First-principles data

| crystal | space group | case | experiment | method | volume [Å³/atom] |
|---|---|---|---|---|---|
| CaLa2CrO6 | P-1 | - | - | r2SCAN+U | 13.2 |
| Pd1−xAgx (x = 0.508) | Fm-3m | random substitutional alloy | - | DFT-r2SCAN | 16.0 |
| TaIrNi2 | P4/mmm | - | - | SevenNet-l3i5 (machine-learned potential) | 13.5 |
| ZrRhGe2 | Pbam | - | volume 16.56 Å³/atom (diffraction) | DFT-r2SCAN | 16.5 |
| LaPdAl5 | P4/mmm | - | - | BLYP | 21.4 |
| CSi2Ge2 | Cm | - | - | DFT-PBEsol | 16.6 |
| ScIn7 | Fm-3m | - | - | DFT-r2SCAN | 24.6 |
| Mg5Rh2Ir | I4/mmm | - | - | DFT-r2SCAN | 15.7 |
| SnB2TiO6 | R-3 | biaxially strained by -1.6% in the (11-20) plane | - | MACE-MPA-0 (machine-learned potential) | 11.2 |
| CsZnCrSe3 | P2_1/m | - | - | r2SCAN+rVV10 | 26.6 |
| Zr2Br3Cl | Pmn2_1 | - | - | r2SCAN+rVV10 | 25.1 |
| Al2Ga2Se3Te3 | P2/m | - | - | r2SCAN+D3(BJ) | 24.8 |
| Be2PN3 | Cmc2_1 | pressurized to 2.5 GPa | - | DFT-PBEsol | 7.7 |
| Al2B2P3As | P3m1 | - | - | PET-OMat-S (machine-learned potential) | 16.6 |
| HoAlGe | Cmcm | - | - | DFT-r2SCAN | 19.9 |
| YTi2Ru3 | P4/mmm | - | - | DFT-r2SCAN | 16.1 |
| MnxCo1−xSn2 (x = 0.25) | I4/mcm | random substitutional alloy | - | DFT-r2SCAN | 18.9 |
| MAX-phase V2GeC | - | - | - | RPBE | 12.2 |
| CaAuGa | Pnma | - | volume 21.31 Å³/atom (diffraction) | DFT-r2SCAN | 21.2 |
| CoSn4 | Ccce | - | - | DFT-r2SCAN | 22.4 |
| K2MgBrClI2 | Immm | - | - | PET-MAD-S 1.6+D3(BJ) (machine-learned potential) | 32.8 |
| BaGaSbF | P4/nmm | - | - | DFT-PBEsol | 23.9 |
| SrMg2N2 | P-3m1 | biaxially strained by -1% in the (0001) plane | - | AM05 | 14.1 |
| Pd5Pt4Ge4 | I4/m | - | - | DFT-r2SCAN | 15.3 |